Calculated properties

With r2SCAN+rVV10, we obtain for Rb<sub>3</sub>Pm<sub>2</sub>AcSe<sub>6</sub> in C2/m, monoclinic (remark: 4f levels left out) an E above hull of 6 meV/atom, a density of 5.21 g cm⁻³ and a ΔE<sub>f</sub> with SOC of -2.036 eV per atom. Measurements on bulk Ba2CaWO6 (I4/m) find an optical gap of 3.6 eV (at room temperature, from the onset of optical absorption). With HISS+SOC, we obtain for a (110)-oriented surface of barium calcium tungsten oxide (Ba<sub>2</sub>CaWO<sub>6</sub>) in Fm-3m, cubic (film 8.9 angstroms in thickness) a computed bandgap energy of 4.37 eV. Calculations on Rb6Si2O7 in P21/c (at 300 K) with DFT-r2SCAN yield a phonon thermal conductivity in the b direction inside one 100 nm grain of 0.66 W/(m·K) and a phonon thermal conductivity in the c direction inside one 100 nm grain of 0.61 W/(m·K). Calculations on Zr3GaC in Cmcm with DFT-r2SCAN yield a DOS within ~0.4 eV of E<sub>F</sub> of 0.616 states/eV per atom. Calculations on Cs<sub>8</sub>P<sub>2</sub>S in Immm, orthorhombic with r2SCAN+rVV10 yield an E<sub>form</sub> of -0.59 eV per atom. With r2SCAN+rVV10, we obtain for Ta<sub>2</sub>PtSe<sub>2</sub>S<sub>4</sub> in C2/m, monoclinic an Im ε<sub>inter</sub> at ħω = 3 eV of 8.1 and an Im ε<sub>inter</sub> at ħω = 5 eV of 11. With DFT-PBEsol, we obtain for BaPt<sub>2</sub>Zn<sub>2</sub> in I4/mmm, tetragonal a lowest optical-branch frequency at the BZ center (negative for an imaginary mode) of 60.37 cm-1. Calculations on face-centered cubic lanthanum metal with DFT-PBEsol yield a DOS within ~0.4 eV of E<sub>F</sub> of 1.640 states/eV per atom. Calculations on PtAl<sub>3</sub> in P2<sub>1</sub>/m, monoclinic with DFT-r2SCAN yield an E<sub>form</sub> of -0.68 eV per atom. Calculations on a 2D sheet of CuSe<sub>2</sub>Cl in P2<sub>1</sub>/c, monoclinic (number of layers: 1) with r2SCAN+D3(BJ) yield a cleavage energy E<sub>cl</sub> of 0.32 J/m2. With DFT-PBEsol, we obtain for Ga<sub>6</sub>N<sub>5</sub>As in P31m, trigonal (remark: doubtful) a one-third of the trace of the high-frequency dielectric tensor of 7.578 and a long-wavelength index of refraction (isotropic average) of 2.753. With DFT-r2SCAN, we obtain for MnIrSi in Pnma, orthorhombic a Mn 3d PDOS at E<sub>F</sub> (states/eV/Mn atom) of 0.056, an Ir 5d PDOS at E<sub>F</sub> (states/eV/Ir atom) of 0.042 and a Si 3p PDOS at E<sub>F</sub> (states/eV/Si atom) of 0.031. Calculations on Ca<sub>2</sub>Pd<sub>2</sub>Cd in Immm, orthorhombic with DFT-r2SCAN yield a 4d-projected electron count per Pd site in the occupied bands of 9.7, an E<sub>F</sub>-referenced center of mass of the occupied Pd 4d partial DOS of -2.93 eV, a 4d-projected electron count per Cd site in the occupied bands of 10 and an E<sub>F</sub>-referenced center of mass of the occupied Cd 4d partial DOS of -9.09 eV. Calculations on Hf<sub>4</sub>Ni<sub>3</sub>Ir in Pmm2, orthorhombic with DFT-r2SCAN yield an avg. Bader charge (Hf) of 1.56 e, an avg. Bader charge (Ni) of -1.39 e and an avg. Bader charge (Ir) of -2.05 e. With SevenNet-l3i5+D3(BJ) (machine-learned potential), we obtain for C2BrNO in P-1 a VRH shear modulus G of 3.26 GPa, a Young's modulus (Voigt–Reuss–Hill average) of 8.56 GPa and a VRH Poisson's ratio of 0.313. With DFT-r2SCAN, we obtain for Zr<sub>4</sub>V<sub>4</sub>Ni<sub>3</sub>Ru in Amm2, orthorhombic (remark: the magnetic order is undecided) a net spin moment of 0.26 Bohr magnetons per atom.